Calculated properties

WC predicts that Ca3Y (space group Cmmm) (pressurized to 6 GPa) has a calculated energy band gap of 0.00 eV.

DFT-r2SCAN gives Fe2CoAl (space group P4mm) a maximum ρλ over the transport axes of 90.0 ×10⁻¹⁶ Ω m².

DFT-r2SCAN gives Co7Pt (space group Fm-3m) (remark: metallic, and in good metals electrons carry most of the heat) an electronic thermal conductivity at 300 K from the Wiedemann–Franz law (PBEsol) of 180 W/m·K, a Pugh's ductility index (B/G) of 2.09, a longitudinal sound velocity of 5.60 km s⁻¹, a transverse speed of sound of 3.03 km s⁻¹, a Debye-averaged speed of sound of 3.38 km s⁻¹, a Debye temperature of 445 K and a minimum lattice contribution to the thermal conductivity of 1.3 W/m·K.

DFT-r2SCAN predicts that Br substituting for S (site 2 of 3) in Cd3HgS3Te (space group Pmm2) (1 in 12) has an a of 4.357 Å, a lattice constant b of 4.344 Å, a c of 12.06 Å, a doped-site bond distance d_avg, averaged over the 4 nearest neighbours of 3.024 Å and a per-atom volume change ΔV/V0 of 2.880 %.

DFT-r2SCAN gives Ti2Si (space group Pnma) a distance between the nearest titanium and silicon atoms of 2.63 Å.

DFT-r2SCAN predicts that Ta6FeAlGa (space group P-6) (uniaxially strained by +1% along [0001]) has an a of 7.227 Å, a c of 3.301 Å, a crystal density of 13.77 g/cm^3, a nearest-neighbor distance averaged over all atoms of 2.615 Å, a shortest center-to-vertex distance in the Fe coordination polyhedron of 2.459 Å and a maximum distance from Fe to its first-shell neighbors of 2.459 Å.

DFT-r2SCAN gives Zr4C2PS (space group P-6m2) an average QTAIM charge of Zr of 1.84 e, an average QTAIM charge of C of -2.17 e, an average QTAIM charge of P of -1.58 e and an average QTAIM charge of S of -1.41 e.

DFT-r2SCAN gives V_O⁰ in monoclinic perovskite bismuth scandium oxide (8f site at (0.15, 0.03, 0.83), O-rich conditions) a formation energy without structural relaxation of 5.07 eV and a Δμ_tot of 0.0 μB.

DFT-r2SCAN gives trirutile-type lithium hexafluorogermanate an αe of 4.19, an electron polaron binding energy of 307 meV, an effective mass of the electron polaron of 2.3 m0, a Fröhlich α (holes) of 8.78 and a mean longitudinal optical phonon energy of 69 meV.

DFT-r2SCAN predicts that Sr3In2Sn4 (space group C2/m) has a C11 of 49.7 GPa, a C12 of 38.3 GPa, a C13 of 20.7 GPa, a C22 of 81.0 GPa, a C23 of 16.8 GPa and a C33 of 70.6 GPa.

DFT-r2SCAN gives the 119Sn Mössbauer spectrum of Nb4SnGeC2 (space group P-6m2) a tin isomer shift referenced to SnO2 or CaSnO3 of 1.97 mm/s, a nuclear quadrupole splitting of Sn of 2.09 mm/s, an electric field gradient Vzz at Sn of -25.2 ×10²¹ V/m² and a ηQ(Sn) of 0.00.

r2SCAN with HSE06 band edges gives Ir on In's site in ZnInGaO4 (space group R3m) an emission linewidth at 300 K for hole capture by the 0 charge state of 0.53 eV.

optPBE-vdW gives NaBaAs (space group P6_3/mmc) a V/N of 31.4 A^3/atom.

DFT-r2SCAN predicts that ordered Cd0.25Zn0.75O (space group Pmn2_1) has a r²SCAN bandgap excluding SOC of 0.79 eV. Measurements on Cd0.25Zn0.75O (alloy, P63mc) find a band gap of 2.46 eV (film, near-band-edge luminescence).

DFT-r2SCAN gives Ti2ON (space group P4/mmm) an average QTAIM charge of Ti of 1.72 e, an average QTAIM charge of O of -1.51 e and an average QTAIM charge of N of -1.92 e.

DFT-r2SCAN predicts that cubic niobium(III) nitride has a distance between the nearest niobium and nitrogen atoms of 2.21 Å.

DFT-HSE06 predicts that PdCu4Si (space group C2/m) has a calculated energy band gap of 0.00 eV.

r2SCAN+rVV10 with HSE06 band edges predicts that Al_Zn in ordered Mg0.5Zn0.5Te (space group P-4m2) (at the defect's most favorable μ limit) (remark: further charges may be stable) has an E_form (EF at midgap) of 0.07 eV.

DFT-r2SCAN predicts that Sr3Al2Ge2 (space group Immm) (biaxially strained by -0.75% in the (100) plane) has an a of 4.245 Å, a lattice constant b of 4.834 Å, a c of 19.08 Å, a crystal density of 3.919 g/cm^3, a nearest-neighbor distance averaged over all atoms of 2.892 Å and a shortest center-to-vertex distance in the Sr coordination polyhedron of 3.308 Å.

r2SCAN+SOC predicts that a (010) slab of Y2PtSi (space group Amm2) (film thickness 7.9 Å) has a workfunction of 3.36 eV.

DFT-r2SCAN predicts that VCrRhIr (space group Pmmm) has a bare intraband plasma frequency ħω_p of 4.15 eV, a minimum unscreened plasma energy over polarizations of 3.88 eV, a first (lowest) plasmon energy of 12.21 eV, a −ε′/ε″ (633 nm) of 0.09, a solar absorptivity of the opaque material of 32 % and a T_vis of a 10 nm film of 10 %.

r2SCAN+U predicts that LiPuF6 (space group R-3) has a magnetization of 0.32 T.

r2SCAN's bands fitted to HSE06's (with spin-orbit coupling) predicts that kesterite Ag2ZnSiS4 has a bandgap of the input band structure (HSE06 with SOC) of 2.93 eV.

r2SCAN+rVV10 gives BiGeTe3 (space group P-31m) (at T = 600 K) a 50% thermal conductivity accumulation frequency of 22 cm-1 and a 90% thermal conductivity accumulation frequency of 55 cm-1.

DFT-r2SCAN predicts that Cu7Ag (space group Cmmm) has a V/N of 12.2 A^3/atom.

DFT-HSE06 gives the (110) surface of Hf2Pd2Au (space group Cmcm) (9.3 Å film) a workfunction of 3.72 eV.

DFT-r2SCAN predicts that YScCu2As4 (space group P4mm) (remark: metallic, and in good metals electrons carry most of the heat) has a Pugh's ductility index (B/G) of 1.93, a longitudinal sound velocity of 5.06 km s⁻¹, a transverse speed of sound of 2.80 km s⁻¹, a Debye-averaged speed of sound of 3.12 km s⁻¹, a Debye temperature of 356 K and a minimum lattice contribution to the thermal conductivity of 0.87 W/m·K.

DFT-r2SCAN gives Nb6PtSb (space group Pm-3) an electronic DOS at the Fermi energy of 1.40 per eV per atom.

r2SCAN+rVV10, harmonic gives TbSb2 (space group Cmce) an ω_min at cell-doubling q-points (r2SCAN, negative if imaginary) of 16 cm-1, a highest zone-centre mode frequency from r²SCAN, neglecting LO–TO splitting of 181 cm-1, a lowest optical phonon frequency ω_opt(Γ) in r2SCAN (< 0 if imaginary) of 28 cm-1, a mean phonon wavenumber at the r²SCAN level of 106 cm-1, a zero-point energy EZP from r2SCAN phonons of 19.7 meV per atom and a high-to-low edge ratio of the lowest-lying vibrational band gap at the r2SCAN level (1 if no gap opens) of 1.11.

r2SCAN+SOC gives holes in α-hafnium nitride bromide a thermoelectric power (TEP) at 900 K with doping of 1e+18 per cubic centimetre of 612 μV/K, a thermoelectric power (TEP) at 900 K with doping of 1e+19 per cubic centimetre of 414 μV/K, a thermoelectric power (TEP) at 900 K with doping of 1e+20 per cubic centimetre of 217 μV/K and a thermoelectric power (TEP) at 900 K with doping of 1e+21 per cubic centimetre of 75 μV/K.

DFT-r2SCAN gives Na2PuF8 (space group I4/mmm) a mh* (ab plane) of 22 m0 and a hole effective mass along the c axis of 32 m0.

DFT-r2SCAN predicts that margarosanite (Ca2PbSi3O9) has an occupation n_6s per Pb atom of 1.9, a mean energy of the filled lead 6s states measured from the valence band edge of -4.64 eV, an occupation n_6p per Pb atom of 0.9, a mean energy of the filled lead 6p states measured from the valence band edge of -2.44 eV, an occupation n_3p per Si atom of 0.9 and a mean energy of the filled silicon 3p states measured from the valence band edge of -4.18 eV.